Zn2SnO4 (Pbam), (010) surface, 9.7 Å film by SevenNet-l3i5 (machine-learned potential) => γ_surf 0.4 J/m^2
hexagonal close-packed La by GGA-PBEsol => near-Fermi-level density of states (DOS, window half-width ≈ 0.2 eV) 1.825 states/eV per atom, shear modulus (VRH average) 13.05 GPa, Young's modulus E in the Hill approximation 33.72 GPa, single-crystal elastic constant C11 47.61 GPa, single-crystal elastic constant C12 10.60 GPa, single-crystal elastic constant C13 19.22 GPa; vs experiment: La (dhcp, P63/mmc): shear modulus 14.9 GPa; La (α, hexagonal, P63/mmc): Young's modulus 38.5 GPa
intermetallic PtZnSn (F-43m, No. 216) by GGA-PBEsol => net spin moment 0.0 μB per atom
rocksalt SnSe (001), t_film = 11.9 Å by HSE => calculated band-gap energy 0.6 eV; vs experiment: bulk SnSe (B29, Pnma): band gap 0.88 eV
Br4 F1 Na2 Sc1 (I4/m, No. 87) by r2SCAN+rVV10 => ρ 3.22 g/cm^3, formation energy with respect to competing phases 42 meV atom⁻¹, cohesive energy Ec 3.88 eV per atom
Na2PtH4 (sodium platinum hydride) (I4/mmm, No. 139) by DD-r2SCANH with spin-orbit coupling => difference between the lowest direct and fundamental band gaps (E_dir − Eg) in DD-r2SCANH 0.01 eV
NaInO2 (sodium indium oxide) (P63/mmc, No. 194) by HSE => calculated Eg^dir 3.49 eV; vs experiment: NaInO2 (R-3m): band gap 3.85 eV (powder, diffuse reflectance)
MgZnSe2 (P-4m2) by GGA-PBEsol => K0 56 GPa
F3 Fe1 O1 Zn1 (Cc, No. 9) by r2SCAN+U => maximum local magnetic moment 3.88 Bohr magnetons, Js 0.00 T, FM stabilisation energy against the most favourable competing order -161 meV per magnetic atom
Pr1 Sb1 Te1 (100) (P4/nmm, No. 129), t_film = 4.3 Å by GGA-PBEsol => net spin moment 0.7 μB per atom
CsAuCl4 (C2/c) by r2SCAN+rVV10 => ρ 4.34 g/cm^3, formation energy with respect to competing phases -54 meV atom⁻¹, cohesive energy Ec 2.85 eV per atom; vs experiment: density 4.118 g/cm³ (monoclinic)
As2 Ca1 Mg5 Sb2 (P-3m1, No. 164) by HSE => calculated band-gap energy 1.1 eV
HgSe (mercury selenide) (R3m, No. 160), arsenic atom occupying a selenium lattice site, (111)-oriented, in-plane biaxial strain of -1.2%, 1 of 16 sites doped by AM05 => calculated gap between the highest occupied and lowest unoccupied levels 0.000 eV
intermetallic SrIn6 (R-3m, No. 166) by r²SCAN => calculated band-gap energy 0.0 eV
MnP-type PdSi (100) (Pnma, No. 62), t_film = 5.5 Å by GGA-PBEsol => γ_surf 1.8 J/m^2
B2 Hf3 N2 (R3m, No. 160) by r²SCAN => calculated band-gap energy 0.0 eV